Calculated properties

cubic intermetallic YZrIr$_4$ [F$\bar{4}$3m]; r²SCAN; volume per atom 17 A^3/atom
tetragonal ordered ZnSe$_{0.25}$Te$_{0.75}$ [P$\bar{4}$m2]; GGA-PBEsol; volume per atom 26 A^3/atom
triclinic NH$_4$Mo$_6$S$_{12}$·3NH$_3$ [P1]; r2SCAN+rVV10; volume per atom 14 A^3/atom
GeNbSe [P4/nmm]; r²SCAN; volume per atom 20 A^3/atom
stannite CZGeSe; rVV10; volume per atom 23 A^3/atom [lab value: volume = 21.73 Å³/atom (diffraction)]
trigonal ScZr$_4$B$_4$C$_3$ [P$\bar{3}$m1]; GGA-PBEsol; volume per atom 11 A^3/atom
monoclinic (N$_2$H$_5$)(N$_5$) (hydrazinium pentazolate) [P2$_1$/c]; r2SCAN+rVV10; volume per atom 8 A^3/atom [lab value: volume = 8.82 Å³/atom (150 K, diffraction)]
orthorhombic intermetallic Hf$_3$Nb$_3$Al$_2$ [Pmmm]; r²SCAN; volume per atom 19 A^3/atom
cubic cesium vanadium nitride CsVN$_2$ [Fd$\bar{3}$m]; r²SCAN; volume per atom 18 A^3/atom
GaCl2 [Pnna]; r2SCAN+rVV10; volume per atom 26 A^3/atom [lab value: volume = 27.92 Å³/atom (diffraction)]
Y6IrGe2 [P-62m]; r²SCAN; volume per atom 25 A^3/atom
hexagonal intermetallic Nb$_2$CrFe$_3$ [P6$_3$/mmc]; r²SCAN; volume per atom 14 A^3/atom